a Pourbaix diagram (r²SCAN, with tabulated energies of ions and oxides) predicts that BaPbAl4O2(BO3)4 in P-1 (pH: 7) has a thermodynamic driving force for aqueous decomposition at pH 7 and a potential of 1.23 V of 0.14 eV per atom and a fraction of non-O, non-H atoms dissolved or released as gas at pH 7 and 1.23 V of 50 %.
a Pourbaix diagram (r²SCAN, with tabulated energies of ions and oxides) predicts that ordered NaBa₁.₅Ca₂.₅B₃N₆ in P1̄, no. 2 (pH: 7) has a thermodynamic driving force for aqueous decomposition at pH 7 and a potential of 1.23 V of 3.16 eV per atom, a fraction of non-O, non-H atoms dissolved or released as gas at pH 7 and 1.23 V of 100 % and a PBR based on oxygen-containing solid products (pH 7, 1.23 V) of 0.0.